We ran SCAN on InBAs2 (R3m) and found that its electronic DOS in a window of about ±0.2 eV centered on the Fermi energy is 0.056 states/eV per atom.
We ran DFT-PBEsol on EuCuOSe(100) surface (P4/nmm, #129) (5.9 Å film) and found that its electronic DOS in a window of about ±0.2 eV centered on the Fermi energy is 1.546 states/eV per atom, its spin polarisation near the Fermi level is 86.56 % and its highest spin moment of any atom is 6.220 Bohr magnetons.
When K2FeRuO6 (R3m, #160) (-0.5% uniaxial strain along [0001]) is calculated with DFT (r2SCAN), the electronic DOS in a window of about ±0.2 eV centered on the Fermi energy is 0.161 states/eV per atom, the spin polarisation near the Fermi level is 14.84 %, the highest spin moment of any atom is 1.707 Bohr magnetons, the elastic strain energy is 0.154 meV per atom and the σ_uniaxial (tensile > 0) is -0.365 GPa.
When VCu (Cmmm, #65) (on the lattice of VIr) is calculated with AM05, the electronic DOS in a window of about ±0.2 eV centered on the Fermi energy is 1.362 states/eV per atom and the Fermi-surface average of vF is 1.858 10⁵ m/s.
We ran r²SCAN+SOC on Ce3Ni2B2N3 (I4/mmm) and found that its electronic DOS in a window of about ±0.2 eV centered on the Fermi energy is 0.997 states/eV per atom.
We ran DFT-PBEsol on Co4AgSe8(001) surface (F-43m, #216) (14.9 Å film) and found that its electronic DOS in a window of about ±0.2 eV centered on the Fermi energy is 0.576 states/eV per atom.
We ran rVV10 on TaSe2 (R-3m) (+3.38% shear strain between [1-100] and [11-20]) and found that its electronic DOS in a window of about ±0.2 eV centered on the Fermi energy is 0.587 states/eV per atom, its Fermi-surface average of vF is 4.665 10⁵ m/s, its elastic strain energy is 4.030 meV per atom and its σ_shear is 1.598 GPa.
We ran hybrid DFT (HSE06) on SrAg2P2 (I4/mmm, #139) and found that its electronic DOS in a window of about ±0.2 eV centered on the Fermi energy is 0.210 states/eV per atom.
When InBiO2 (P63/mmc) (-3.6% biaxial strain in the (11-20) plane) is calculated with DFT (r2SCAN), the electronic DOS in a window of about ±0.2 eV centered on the Fermi energy is 0.136 states/eV per atom and the half-trace of the in-plane stress tensor (compression negative) is -8.942 GPa.
When BaMnGe (P4/nmm) (at 4 GPa) is calculated with WC, the electronic DOS in a window of about ±0.2 eV centered on the Fermi energy is 0.874 states/eV per atom, the spin polarisation near the Fermi level is -30.24 % and the highest spin moment of any atom is 2.214 Bohr magnetons. Experimentally, BaMnGe (P4/nmm) at ambient pressure has an ordered moment of 3.7 μB (powder, for Mn, neutron diffraction).
When hcp Sr (P63/mmc) is calculated with DFT-PBEsol, the electronic DOS in a window of about ±0.2 eV centered on the Fermi energy is 1.548 states/eV per atom, the Fermi-surface average of vF is 2.306 10⁵ m/s, the shear modulus (VRH average) is 6.73 GPa, the Hill-averaged Young's modulus is 17.01 GPa, the C11 is 21.19 GPa and the C12 is 10.53 GPa. As measured, Sr (Fm-3m) has a shear modulus of 6.03 GPa. As measured, Sr (fcc, Fm-3m) has a Young's modulus of 16 GPa.
We ran DFT-PBEsol on ScRuZn5 (P4/mmm, #123) (+2.4% biaxial strain in the (001) plane, other dimensions held) and found that its electronic DOS in a window of about ±0.2 eV centered on the Fermi energy is 0.622 states/eV per atom, its elastic strain energy is 10.92 meV per atom and its half-trace of the in-plane stress tensor (compression negative) is 4.211 GPa.
When Au4SnSb (P4mm, #99) is calculated with DFT-PBEsol, the electronic DOS in a window of about ±0.2 eV centered on the Fermi energy is 0.346 states/eV per atom, the Drude ħω_p (rms average over x, y and z) is 5.756 eV, the ωp (basal plane) is 5.636 eV, the unscreened plasma frequency along c is 5.988 eV, the direction-averaged ρλ is 13.19 10⁻¹⁶ Ω m² and the ρ0λ within the basal plane is 13.37 10⁻¹⁶ Ω m².
When La2InGa3Al4 (Amm2, #38) (+0.8% uniaxial strain along [001]) is calculated with SCAN, the electronic DOS in a window of about ±0.2 eV centered on the Fermi energy is 0.494 states/eV per atom.
We ran r²SCAN-L on Ti3C2N (P-3m1, #164) and found that its electronic DOS in a window of about ±0.2 eV centered on the Fermi energy is 0.236 states/eV per atom.
We ran vdW-DF3-opt2 on Pt2Rh3Al5 (P4/mmm, #123) and found that its electronic DOS in a window of about ±0.2 eV centered on the Fermi energy is 0.418 states/eV per atom.